Computed values

ZrFe2Zn20 (Fd-3m) / r2SCAN meta-GGA / Zr magnetic moment: -0.21 μB / Fe magnetic moment: 1.98 μB
Sc2Ti3Sn4 (#14) / r2SCAN meta-GGA / Sc magnetic moment: 0.12 μB
Ti3VTe8 (#166) / r2SCAN+rVV10 / V magnetic moment: 1.77 μB
Tl2CrUCl8 (P-1) / r2SCAN+U+rVV10 / Cr magnetic moment: 3.40 μB / U magnetic moment: 1.89 μB
RbHgPd2F8 (P-1) / r2SCAN meta-GGA / Pd magnetic moment: 0.30 μB
LiGd2Ru (Fm-3m) / r2SCAN meta-GGA / Li magnetic moment: 0.13 μB / Gd magnetic moment: 7.20 μB / Ru magnetic moment: -0.50 μB
NiCrF6 (#148) / r2SCAN+U / Ni magnetic moment: 1.77 μB / Cr magnetic moment: -1.63 μB
K3Mg2VF9 (#164) / r2SCAN+U / V magnetic moment: 2.27 μB
TaNi14Cu (#123) / r2SCAN meta-GGA / Ta magnetic moment: -0.12 μB
Ni14PtAu (Amm2) / r2SCAN meta-GGA / Pt magnetic moment: 0.27 μB / Au magnetic moment: 0.09 μB
Ti3CoAu (#63) / r2SCAN meta-GGA / Co magnetic moment: -1.40 μB / Au magnetic moment: 0.06 μB
Cs2CdF5 (#123) / r2SCAN meta-GGA / Cd magnetic moment: 0.22 μB
MnFe6Co2 (#12) / r2SCAN meta-GGA / Mn magnetic moment: 3.31 μB / Co magnetic moment: 1.96 μB
Rb3LiCr2Br9 (#164) / r2SCAN+U+rVV10 / Cr magnetic moment: 3.27 μB
Na2FeSnS4 (I-4) / r2SCAN+rVV10 / Fe magnetic moment: 3.31 μB / S magnetic moment: 0.06 μB
TlIn2PuCl6 (P21/c) / r2SCAN+U / Pu magnetic moment: 4.72 μB
PuOCl2 (#71) / r2SCAN+rVV10 / Pu magnetic moment: 3.44 μB / O magnetic moment: -0.12 μB
K2Ac2NpS6 (#12) / r2SCAN+rVV10 / Np magnetic moment: 2.94 μB
HgPuO4 (#14) / r2SCAN meta-GGA / Pu magnetic moment: 1.84 μB
AgMnCrS4 (#74) / r2SCAN meta-GGA / Ag magnetic moment: -0.06 μB / Mn magnetic moment: 3.28 μB / Cr magnetic moment: 2.74 μB
EuMn2As2 (P-3m1) / r2SCAN meta-GGA / Eu magnetic moment: 6.80 μB [experiment: ordered moment 7 μB (trigonal CaAl2Si2-type, single crystal, for Eu, magnetisation)]
KEuGeS4 (P21) / r2SCAN+rVV10 / Eu magnetic moment: 6.35 μB
Sc6CuAs2 (P-62m) / r2SCAN meta-GGA / Cu magnetic moment: 0.10 μB / As magnetic moment: -0.04 μB
FePt6Cu5 (Immm) / r2SCAN meta-GGA / Fe magnetic moment: 3.52 μB
NaPtVO5 (C2/c) / r2SCAN meta-GGA / Pt magnetic moment: 0.04 μB / V magnetic moment: -0.04 μB
Pa2I8Cl (C2/m) / r2SCAN+rVV10 / Pa magnetic moment: 0.49 μB
vanadium(IV) carbonate (#14) / r2SCAN+U / V magnetic moment: 0.83 μB
Heusler Ni2MnSn (#225) / r2SCAN meta-GGA / Ni magnetic moment: 0.29 μB / Mn magnetic moment: 3.84 μB
CaEuTe2 (#166) / r2SCAN+rVV10 / Eu magnetic moment: 6.90 μB / Te magnetic moment: -0.03 μB
Na3NpTi2Te6 (#12) / r2SCAN+rVV10 / Np magnetic moment: 3.78 μB / Ti magnetic moment: 0.99 μB
MnVI6 (#12) / r2SCAN+U+rVV10 / Mn magnetic moment: 4.42 μB / V magnetic moment: 2.01 μB
V6Cr5Ir (#71) / r2SCAN meta-GGA / Ir magnetic moment: 0.24 μB